Calculations on Ca3GeN3 (space group R-3) with DFT-HSE06 yield an a of 9.181 angstrom and a lattice constant c of 9.290 angstrom. As measured, Ca3GeN3 (R-3) has a = 9.208, c = 9.268 Å (powder X-ray diffraction).
Calculations on Mg substituting for Na in NaO3Cl (space group P213) (1 in 8) with DFT-r2SCAN yield an a of 6.479 angstrom, an average distance from the impurity site to the 6 nearest atoms of 2.148 angstrom and a ΔV_atom/V_atom of -2.722 %.
With DFT-PBEsol, we obtain for intermetallic Pu2Co (space group P-62m, no. 189) an a of 6.933 angstrom, a lattice constant c of 4.170 angstrom, a density of 15.70 g/cm^3, an average nearest-neighbor distance ⟨dNN⟩ of 2.682 angstrom, a shortest Pu–neighbor distance in the first coordination shell of 2.578 angstrom and a maximum distance from Pu to its first-shell neighbors of 3.642 angstrom. In the lab, it shows a = 7.732, c = 3.654 Å (X-ray diffraction) and a density of 14 g/cm³ (Fe2P type, X-ray).
With DFT-r2SCAN, we obtain for ZrNbSn (space group I4/mmm) (+2% biaxial strain in the (110) plane) an a of 4.071 angstrom, a lattice constant c of 15.88 angstrom, a density of 7.645 g/cm^3, an average nearest-neighbor distance ⟨dNN⟩ of 2.883 angstrom, a shortest Sn–neighbor distance in the first coordination shell of 2.905 angstrom and a maximum distance from Sn to its first-shell neighbors of 3.018 angstrom.